Computed values

r2SCAN+U gives LaCu3O4 (Pm-3n) a magnetic moment at the Cu site of 0.42 μ_B and a magnetic moment at the O site of 0.21 μ_B. r2SCAN+rVV10 predicts that tetragonal Sr4MnP4 (P42/nmc) has a magnetic moment at the Mn site of 3.05 μ_B and a magnetic moment at the P site of -0.09 μ_B. r2SCAN meta-GGA predicts that orthorhombic K2CuMnS4 (Fddd) has a magnetic moment at the Cu site of -0.07 μ_B, a magnetic moment at the Mn site of 2.06 μ_B and a magnetic moment at the S site of -0.04 μ_B. r2SCAN+rVV10 gives monoclinic SrPuI4 (C2/m) a magnetic moment at the Pu site of 5.61 μ_B. r2SCAN meta-GGA gives orthorhombic VCo2Pt6 (Fmmm) a magnetic moment at the V site of -1.08 μ_B and a magnetic moment at the Co site of 2.12 μ_B. r2SCAN+rVV10 predicts that orthorhombic CeSCl (Pbca) has a magnetic moment at the Ce site of 0.99 μ_B. r2SCAN meta-GGA gives hexagonal Tl5Pu3O12 (P-62m) a magnetic moment at the Pu site of 1.66 μ_B. r2SCAN+U gives TlIn2UI6 (R3) a magnetic moment at the U site of 2.86 μ_B. r2SCAN meta-GGA predicts that Rb3NaZn2F9 (P-3m1) has a magnetic moment at the Zn site of 0.16 μ_B. r2SCAN meta-GGA predicts that monoclinic UFeH6 (C2/m) has a magnetic moment at the U site of 1.76 μ_B. r2SCAN+U predicts that monoclinic Gd3Fe4AmO12 (Pm) has a magnetic moment at the Am site of -5.36 μ_B. r2SCAN+rVV10 gives cubic uranium monobismuthide (Pm-3m) a magnetic moment at the U site of 2.79 μ_B and a magnetic moment at the Bi site of -0.23 μ_B. As measured, UBi (Fm-3m) has an ordered moment of 3 μB (for U). r2SCAN meta-GGA predicts that tetragonal V2FeNiIr2Al2 (P-4m2) has a magnetic moment at the V site of 0.50 μ_B and a magnetic moment at the Ni site of 0.65 μ_B. r2SCAN meta-GGA predicts that V2RhPd8 (C2/m) has a magnetic moment at the V site of 1.56 μ_B and a magnetic moment at the Rh site of -0.59 μ_B. r2SCAN meta-GGA predicts that cubic MgFeRhIr (F-43m) has a magnetic moment at the Fe site of 3.41 μ_B, a magnetic moment at the Rh site of 0.55 μ_B and a magnetic moment at the Ir site of 0.51 μ_B. r2SCAN+rVV10 predicts that triclinic C11H15NO7S2V (P-1) has a magnetic moment at the V site of 0.69 μ_B. r2SCAN meta-GGA predicts that tetragonal GaCrTaO6 (P42nm) has a magnetic moment at the Cr site of 1.72 μ_B. r2SCAN meta-GGA gives VMnAlC (P-3m1) a magnetic moment at the Mn site of 2.36 μ_B and a magnetic moment at the Al site of -0.05 μ_B. r2SCAN meta-GGA predicts that monoclinic Ca8In2Ge (C2/m) has a magnetic moment at the In site of -0.04 μ_B and a magnetic moment at the Ge site of -0.06 μ_B. r2SCAN+U predicts that Cs2Mn3CrF12 (R-3m) has a magnetic moment at the Mn site of 3.95 μ_B and a magnetic moment at the Cr site of 2.45 μ_B. r2SCAN meta-GGA predicts that orthorhombic Mo5Cr (Cmmm) has a magnetic moment at the Cr site of 1.13 μ_B. r2SCAN meta-GGA predicts that Sc3Hf3FeBi2 (P-62m) has a magnetic moment at the Sc site of 0.15 μ_B and a magnetic moment at the Fe site of 2.24 μ_B. r2SCAN meta-GGA predicts that orthorhombic Ti5MnFe6 (Immm) has a magnetic moment at the Mn site of 3.27 μ_B. r2SCAN meta-GGA predicts that cubic ZrMnRhIr (F-43m) has a magnetic moment at the Mn site of 4.11 μ_B, a magnetic moment at the Rh site of 0.54 μ_B and a magnetic moment at the Ir site of 0.39 μ_B.